With DFT (r2SCAN), we obtain for W3TaTi22Sc7N33 in Cm a theoretical density of 6.50 g/cm3.
Calculations on amorphous 66SnO2·27SiO2·7ZnO with r²SCAN+rVV10 (remark: a learned potential made the glass) yield a dielectric constant (electronic part) of 3.64 and a static relative permittivity of 11.1.
With DFT (r2SCAN), we obtain for Zr5HfN4 in C2/m a volume of 14.5 Å3/atom.
With DFT (LDA), we obtain for NbPd2 in Immm (-2% biaxial strain in the (100) plane) a density of states within about 0.2 eV of the Fermi energy of 0.621 states/eV per atom and a mean Fermi speed of 5.031 10⁵ m/s.
When MgCl2 (R-3m) is measured, the volume is 21.88 Å³/atom (diffraction). With DFT (LDA), we obtain for alpha-magnesium dichloride in R-3m a volume of 20.7 Å3/atom.
Calculations on Rb2CmTe3O12 in C2/m with DFT (r2SCAN) yield an E above hull of 0.0 meV/atom, a cohesive energy of the solid of 4.16 eV per atom, a theoretical density of 5.72 g/cm3, a net magnetisation of 0.00 μB per formula unit and a DFT+SOC formation energy of -1.592 eV per atom.
With r²SCAN+SOC, we obtain for Sn3IrS in C2/c an energy separation of the spin-split valence bands of 0.00 meV, a spin-splitting parameter α of the valence band of 0.00 eV Å, a spin-splitting energy ΔE (CB) of 0.00 meV and a spin-splitting strength α in the conduction band of 0.00 eV Å.
Calculations on Pb4SSe2Te in P4/mmm with BLYP yield a hole effective mass (harmonic mean over directions) of 0.192 mₑ.
Calculations on CrBiO4 in P21/c with r²SCAN+U+rVV10 yield an in-plane effective electron mass m*e,∥ of 7.2 mₑ, an electron DOS effective mass of 4.9 mₑ, a Nc at 300 K of 2.8e+20 cm^-3, a gap to the next-higher conduction band in the same spin channel of 0.00 eV, an energy separation to the opposite-spin conduction band minimum of 0.84 eV and a hole effective mass of 2.0 mₑ.
Calculations on Cs2Ni3RhF12 in R-3m with r²SCAN+U yield a magnetization of 0.21 T and a spin polarization ratio at the Fermi level of 100 %.
With DFT (r2SCAN), we obtain for CrRuAs in P-62m an average Bader volume of Cr of 11.1 Å3, an average Bader volume of Ru of 16.5 Å3 and an average Bader volume of As of 16.6 Å3.
With r²SCAN+rVV10, we obtain for Al2CaTe4 in P4/nbm an rms atomic displacement of calcium per Cartesian direction at 298 K of 0.148 Å, an rms atomic displacement of aluminum per Cartesian direction at 298 K of 0.112 Å and an rms atomic displacement of tellurium per Cartesian direction at 298 K of 0.114 Å.
Calculations on amorphous 80.2SiO2·19.8B2O3 with r²SCAN with HSE06's shift (remark: a learned potential made the glass) yield a calculated Tauc-plot optical bandgap of 8.303 eV and a refractive index at 633 nm of 1.458.
Calculations on Ca2Ni3Ga in P63/mmc with DFT (r2SCAN) (remark: metallic, and in good metals electrons carry most of the heat) yield a B/G ratio of 2.35, a longitudinal sound velocity of 5.00 km s⁻¹, a transverse sound velocity of 2.60 km s⁻¹, a Debye velocity of 2.91 km s⁻¹, a ΘD of 344 K and a minimum lattice thermal conductivity of 0.89 W/m-K.
With r²SCAN+rVV10, we obtain for Sn2Co4Mo3 in P-3m1 a net magnetic moment μ of 0.81 Bohr magnetons per atom.
Calculations on Hf3O3N2 in Cm with DFT (r2SCAN) yield an average Bader volume of Hf of 10.8 Å3, an average Bader volume of O of 15.4 Å3 and an average Bader volume of N of 16.6 Å3.
With DFT (r2SCAN), we obtain for GeTe2 in I-42d a powder d_eff of 235 pm/V, a max. d_SHG (all polarizations parallel) of 321 pm/V and a Miller's ratio of 0.242 pm/V.
With r²SCAN+rVV10, we obtain for the SrS (100) [Fm-3m]/Ag3AsS3 (11-20) [R3c] interface an ideal work of separation (W_sep) of 0.63 J/m², a minimum atom–atom distance between film and substrate of 2.35 Å and an interface dipole Δ of -1.70 eV.
Calculations on RhHf2 in P-3m1 with SevenNet-l3i5 (machine-learned potential) yield a lowest zone-center optical phonon frequency (negative if imaginary) of 56.80 cm-1.
Calculations on famatinite (Cu3SbS4) with DFT (r2SCAN) yield an average linear thermal expansion coefficient at 300 K of 11.7 ppm/°C, a mean coefficient of linear thermal expansion from 300 to 1000 K of 13.0 ppm/°C, a fully quasi-harmonic thermal expansion coefficient at 300 K of 12.5 ppm/°C, an electronic contribution to the thermal expansion coefficient of 0.3 ppm/°C, a Gruneisen constant at 300 K of 1.32 and an isochoric temperature derivative of pressure at 300 K of 2.6 MPa/K.
With DFT (r2SCAN), we obtain for MnNb3S6 in P6322 (remark: without LO-TO splitting) an ω_max(Γ) of 409 cm-1.
Calculations on C16H16N2O2S in P-1 with r²SCAN+rVV10 yield a 2p-projected electron count per C site in the occupied bands of 2.7, a carbon 2p band centre (filled states only, valence band top at zero) of -5.12 eV, a 1s-projected electron count per H site in the occupied bands of 0.7, a hydrogen 1s band centre (filled states only, valence band top at zero) of -5.88 eV, a 2p-projected electron count per O site in the occupied bands of 4.4 and an oxygen 2p band centre (filled states only, valence band top at zero) of -4.29 eV.
With DFT (r2SCAN), we obtain for Sr3Pt2O6 in C2/c (at 300 K) a phonon frequency at which cumulative κ_lat reaches 50% of the total of 58 cm-1 and a phonon frequency at which cumulative κ_lat reaches 90% of the total of 157 cm-1.
With DFT (r2SCAN), we obtain for Al5P2As3 in I-4m2 (+2% equibiaxial strain in (110)) a lowest zone-center optical phonon frequency (negative if imaginary) of 81.32 cm-1, a ⟨ε∞⟩ of 7.927 and an isotropically averaged refractive index n(λ → ∞) of 2.816.
Calculations on TlLaW2O8 in C2/m with r²SCAN+SOC yield an energy separation of the spin-split valence bands of 0.00 meV, a spin-splitting parameter α of the valence band of 0.00 eV Å, a spin-splitting energy ΔE (CB) of 0.00 meV and a spin-splitting strength α in the conduction band of 0.00 eV Å.
Calculations on Bi2AgS4 in Fd-3m with r²SCAN+rVV10 yield a bulk modulus K of 64 GPa.
With DFT (r2SCAN), we obtain for rock-salt YS in Fm-3m a lightness in the CIE L*a*b* color space of 91, an a* of -5, a b* of 29 and a C*ab of 30.
With DFT (r2SCAN), we obtain for the point defect Mn_Si in sinoite (disilicon dinitride oxide) (1/16 substitution) a net spin magnetization integrated over the cell of 3 μB and a highest spin moment of any atom of 2.459 μB.
With DFT (r2SCAN), we obtain for chromium mononitride (CrN) in I4/m an EFG tensor eigenvalue Vzz for Cr of -0.87 ×10²¹ V/m², a ηQ(Cr) of 0.32, an abs(CQ) for Cr of 3.16 MHz, a maximum chromium nuclear quadrupole resonance (NQR) frequency of 1.61 MHz, an EFG tensor eigenvalue Vzz for N of 1.01 ×10²¹ V/m² and a ηQ(N) of 0.76.
Calculations on the (111) B2 CdSc surface (terminated by Sc over Cd and, on the other side, terminated by Cd over Sc) with DFT (r2SCAN) yield a mean surface excess energy per unit area of 1.40 J/m² and an azimuthally averaged mean surface stress (tensile > 0) of 0.7 N/m.
With DFT-PBEsol, we obtain for In2Al4P3Sb3 in P3m1 (on the lattice of In2Ga4P3Sb3) (remark: without LO-TO splitting) an ω_max(Γ) of 442 cm-1.
Calculations on PbNaI3 in R3c with r²SCAN+rVV10 yield a 6s-projected electron count per Pb site in the occupied bands of 2.0, a lead 6s band centre (filled states only, valence band top at zero) of -7.10 eV, a 6p-projected electron count per Pb site in the occupied bands of 1.6, a 5p-projected electron count per I site in the occupied bands of 5.4 and an iodine 5p band centre (filled states only, valence band top at zero) of -1.57 eV.